Simulation summary

crystal, symmetry, observed, functional, bulk modulus K [GPa]
Cs2GeF6, "Fm-3m, #225", -, r2SCAN meta-GGA, 19
hexagonal Cs2NaFeF6, -, -, r2SCAN+U, 39
AuInCr4S8, "F-43m, #216", -, r2SCAN meta-GGA, 93
Ta5Pt, "Cmmm, #65", -, PET-OMat-S (machine-learned potential), 204
chalcostibite CuSbS2, -, "bulk modulus = 49 GPa (single crystal, synchrotron single-crystal XRD in neon)", r2SCAN+D4, 54
Y2Cu4AuGa3, "P-4m2, #115", -, r2SCAN meta-GGA, 108
YZr2N3, C2/m, -, r2SCAN meta-GGA, 230
CuTa2O6, "P-1, #2", -, r2SCAN meta-GGA, 114
La2YGa, "P4/mmm, #123", -, GGA-PBEsol, 46
Hf2ZnC, P63/mmc, -, PET-OMat-S (machine-learned potential), 121
K5ReO6, C2/m, -, r2SCAN meta-GGA, 44
Ni3Pd, "I4/mmm, #139", -, r2SCAN meta-GGA, 205